Calculated properties

vdW-DF2 run on hcp Mg finished: isotropic shear modulus = 14.8 GPa, Young's modulus of a randomly oriented polycrystal = 38.5 GPa, ν_iso = 0.301, second-order elastic constant C11 = 53.7 GPa, second-order elastic constant C12 = 25.1 GPa, second-order elastic constant C13 = 19.7 GPa; vs expt.: shear modulus = 17.3 GPa (single crystal, Hill average of measured single-crystal constants), Young's modulus = 45 GPa (hcp, 298 K), Poisson's ratio = 0.29 (>99% pure), C11 = 60 GPa (hcp, single crystal), C12 = 25.61 GPa (hcp, single crystal, 300 K, adiabatic), C13 = 21.44 GPa (hcp, single crystal, 300 K)
r²SCAN+rVV10 run on lanthanum boride (LaB6) in Pm-3m finished: isotropic shear modulus = 141 GPa, Young's modulus of a randomly oriented polycrystal = 337 GPa, ν_iso = 0.192, second-order elastic constant C11 = 498 GPa, second-order elastic constant C12 = 25.2 GPa, second-order elastic constant C13 = 25.2 GPa; vs expt.: Young's modulus = 479 GPa (298 K), Poisson's ratio = 0.2, C11 = 474 GPa (single crystal, 200 K, ultrasonic), C12 = 18.2 GPa (single crystal, 300 K, sound velocity)